Within r2SCAN with HSE06 band edges, Mg on Te's site in MgTe2O5 (Pbcn) (remark: further charges may be stable) is found to have a double acceptor level (-/2-) above Ev of 1.47 eV and a double acceptor level (-/2-) below Ec of 1.90 eV. Within r2SCAN, Sc5In2Te2 (Cmce) is found to have a bulk modulus of 69 GPa. Within GW (G0W0 from r2SCAN), low-temperature orthorhombic La2NiO4 is found to have a calculated minimum direct band gap of 3.40 eV, a calculated electronic band gap Eg with SOC included of 3.00 eV, a Z_VBM of 0.72 and a quasiparticle renormalization factor Z at the CBM of 0.80. In the lab, it shows a band gap of 4.0 eV (charge-transfer gap from optical and X-ray absorption spectra). GeSi6C (11-20) (R3m) (slab thickness = 3.7 Å) was studied in PBEsol, where its surface electron affinity equals 4.51 eV. Within r2SCAN, InAsS4 (I-4) (remark: signs depend on the cell's orientation) is found to have a SHG coefficient d14 of -31.5 pm/V and a SHG coefficient d31 of -20.8 pm/V. AgRhF5 (C2/c) was studied in r2SCAN, where its ΔE_hull equals 15 meV atom⁻¹, its cohesive energy per atom equals 3.41 eV atom⁻¹ and its mass density equals 5.03 g/cm3. Within r2SCAN, Ba2TiRuO6 (Fm-3m) is found to have a magnetic moment per atom of 0.20 Bohr magnetons per atom. Within r2SCAN+U, Rb3Pb2MnF9 (P-3m1) is found to have a ΔE_hull of 46 meV atom⁻¹, a mass density of 5.10 g/cm3 and a formation energy per atom including spin-orbit coupling of -2.733 eV atom⁻¹. Within r2SCAN, Fe7ZnAl4 (P-3m1) is found to have a local magnetic moment on Zn of -0.04 Bohr magnetons. Conduction-band electrons in BaAg2Se2 (P-3m1) was studied in HSE06 with spin–orbit coupling, where its thermopower at room temperature for a doping level of 1e+18 cm⁻³ equals -264 μV K⁻¹, its thermopower at room temperature for a doping level of 1e+19 cm⁻³ equals -100 μV K⁻¹ and its thermopower at room temperature for a doping level of 1e+20 cm⁻³ equals -27 μV K⁻¹. Within r2SCAN+rVV10, ZnAu2SiTe4 (I-42m) is found to have a mass density of 7.16 g/cm3. R-3m CdCl2(0001) on R-3m Sr2NI(0001) was studied in r2SCAN+rVV10 with HSE06 band edges, where its valence band lineup (CdCl2 measured from Sr2NI) equals -2.71 eV and its conduction band lineup (CdCl2 measured from Sr2NI) equals -0.652 eV.